First-principles data

Within DFT (r2SCAN), AlWHfC (P-6m2) is found to have a V/N of 15 Å3/atom. Within DFT (PBEsol), NbAs (I4_1md) is found to have a single-crystal elastic constant C44 of 93.27 GPa, a Poisson's ratio (Voigt–Reuss–Hill average) of 0.271, a polycrystalline P-wave velocity of 6.134 km s⁻¹, a transverse wave speed c_T in a polycrystalline solid of 3.437 km s⁻¹ and a Debye temperature from elastic constants of 441.6 K. Experimentally, NbAs (I41md) has a Debye temperature of 450 K (Weyl semimetal phase, single crystal, calorimetric, thermal relaxation calorimetry).